Calculated properties

Calculations on rhombohedral ZrS2 (zirconium disulfide) (space group R-3m) (at 1.5 GPa) with r2SCAN+D3(BJ) yield an a-axis lattice constant of 3.652 Å, a lattice constant c of 17.36 Å, a density of 3.858 g/cc, a mean nearest-neighbour distance of 2.554 Å, a shortest center-to-vertex distance in the S coordination polyhedron of 2.554 Å and a longest S–X distance (X = first-shell neighbor) of 2.554 Å. In the lab, ZrS2 (C6 (CdI2 type), P-3m1) at ambient pressure shows a density of 3.87 g/cm³ (298 K).

Calculations on monoclinic BiVO2(SeO3)2 (space group P21/c) with r2SCAN+rVV10 yield an a-axis lattice constant of 6.758 Å, a b-axis lattice constant of 7.100 Å, a lattice constant c of 27.063 Å and an interaxial angle β of 90.49 °.

With r2SCAN, we obtain for Al at the Ge position in tetragonal La2GeMoO8 (space group I-4) (1 in 5) an a-axis lattice constant of 5.292 Å, a lattice constant c of 11.71 Å, a mean distance between the dopant and its 4 nearest neighbours of 1.791 Å and a relative change in mean atomic volume of 0.087 %.

With HSE06, we obtain for orthorhombic Rb2AgP (space group Cmcm) an a-axis lattice constant of 10.39 Å, a b-axis lattice constant of 7.916 Å, a lattice constant c of 6.208 Å, a density of 4.030 g/cc, a mean nearest-neighbour distance of 2.985 Å and a mean interatomic distance between silver and its 2 nearest neighbouring atoms of 2.453 Å.

With r2SCAN, we obtain for orthorhombic TiWAl (space group Fmm2) an a-axis lattice constant of 4.627 Å, a b-axis lattice constant of 14.03 Å, a lattice constant c of 8.806 Å, a density of 9.015 g/cc and a mean nearest-neighbour distance of 2.684 Å.

With r2SCAN, we obtain for Fe at the Pt position (site 3 of 3) in trigonal TiVPt3Si5 (space group P3m1) (1 in 9) an a-axis lattice constant of 3.840 Å, a lattice constant c of 12.55 Å, a mean distance between the dopant and its 8 nearest neighbours of 2.324 Å and a relative change in mean atomic volume of -1.852 %.

With r2SCAN+D3(BJ), we obtain for orthorhombic AgNCO (space group Cmcm) an a-axis lattice constant of 3.678 Å, a b-axis lattice constant of 10.94 Å, a lattice constant c of 5.831 Å, a density of 4.243 g/cc, a mean nearest-neighbour distance of 1.433 Å and a shortest center-to-vertex distance in the N coordination polyhedron of 1.176 Å. In the lab, it shows a = 3.88, b = 10.752, c = 5.804 Å (crystal structure redetermination, on the paper's own axes) and a density of 4.107 g/cm³ (orthorhombic, single crystal, X-ray density, X-ray diffraction).

Calculations on C at the N position in tetragonal LaN2 (space group I4/mmm) (6.25% C) with r2SCAN yield an a-axis lattice constant of 3.744 Å, a lattice constant c of 6.275 Å, an average distance from the dopant site to its nearest neighbor of 1.214 Å and a relative change in mean atomic volume of 1.345 %.

Calculations on Au at the Ta position in 2H-tantalum diselenide (1 in 8) with r2SCAN+D3(BJ) yield an a-axis lattice constant of 3.444 Å, a lattice constant c of 13.06 Å, a mean distance between the dopant and its 6 nearest neighbours of 2.709 Å and a relative change in mean atomic volume of 0.517 %.

Calculations on orthorhombic BaV2O6·H2O (space group P212121) with BLYP (remark: it relaxed far from the starting structure) yield an a-axis lattice constant of 7.554 Å, a b-axis lattice constant of 9.229 Å and a lattice constant c of 10.758 Å.

With r2SCAN, we obtain for W at the Ta position (16-fold site) in rhombohedral Ta3Nb3Co7 (space group R3m) (1 in 12) an a-axis lattice constant of 4.829 Å, a lattice constant c of 25.89 Å, a mean distance between the dopant and its 16 nearest neighbours of 2.808 Å and a relative change in mean atomic volume of -0.252 %.

Calculations on hexagonal hafnium diboride with BEEF-vdW yield an a-axis lattice constant of 3.144 Å and a lattice constant c of 3.491 Å. Experimentally, it has a = 3.141, c = 3.47 Å (ZrB2 type, hexagonal, X-ray diffraction).

Calculations on rhombohedral ordered Ga0.2Al0.8As0.2Sb0.8 (space group R3m) with r2SCAN yield an a-axis lattice constant of 4.303 Å, a lattice constant c of 52.64 Å, a density of 4.364 g/cc and a mean nearest-neighbour distance of 2.606 Å.

Calculations on β-CeZnPO with PBEsol yield an a-axis lattice constant of 3.931 Å and a lattice constant c of 30.46 Å. As measured, it has a = 4.012, c = 31.21 Å.

Calculations on tetragonal Zr2NbAu (space group P4/mmm) with r2SCAN yield an a-axis lattice constant of 3.446 Å, a lattice constant c of 6.727 Å, a density of 9.817 g/cc, a mean nearest-neighbour distance of 2.949 Å and a shortest interatomic contact of 2.937 Å.

Calculations on monoclinic Mg2AgInS4 (space group Cm) with HSE06 yield an a-axis lattice constant of 14.81 Å, a b-axis lattice constant of 4.070 Å, a lattice constant c of 7.090 Å, a density of 3.499 g/cc, a mean nearest-neighbour distance of 2.448 Å and a β angle of the conventional unit cell of 117.5 °.